Computed values

* BaMg2Zn2 in I4/mmm: DFT-r2SCAN plasma frequency ωp 5.40 eV, vF,rms 6.56 ×10⁵ m/s, λ × ρ0 12.0 ×10⁻¹⁶ Ω m², ħω_p,min 5.11 eV, maximum Drude plasma frequency 5.54 eV, resistivity × MFP along the best axis 10.8 ×10⁻¹⁶ Ω m²
* PtAl in P4/nmm: HISS calculated Eg 0.00 eV [experiment: PtAl (P213): band gap 0 eV (a metal, no gap)]
* Ca3Zn2As4 in C2/m, (010) surface, 6.2 Å film: DFT-PBEsol E_surf 0.90 J/m2
* Ba2SrRuO6 in Fm-3m: DFT-r2SCAN net magnetization 0.15 T, spin polarization ratio at the Fermi level 100 %